| crystal | space group | measured | functional | result |
|---|---|---|---|---|
| monoclinic ScTa5C5 | #12 | - | r2SCAN meta-GGA | energy above hull 28 meV/atom; cohesive energy 8.19 eV/atom; states at Fermi level 0.27 per eV per atom; unenhanced Sommerfeld coefficient 7.0 mJ/(mol K²); density 12.64 g/cm³; formation energy with spin-orbit coupling -0.751 eV/atom |
| PtTe2 | P-3m1 | linear thermal expansion coefficient = 27 10⁻⁶/K (Cd(OH)2 type, powder, along c, 293 to 864 K, high-temperature X-ray diffraction), heat capacity = 75.4 J/(mol K) (moncheite, 298 K), standard entropy = 122 J/(mol K) (298.15 K, relaxation and adiabatic calorimetry from 2 K) | DFT (PBEsol) | mean linear thermal expansion coefficient at 300 K 10.03 10⁻⁶/K; mean Grüneisen parameter at 300 K 1.037; heat capacity at constant pressure at 300 K 74.04 J/(mol K); entropy at 298.15 K 121.80 J/(mol K) |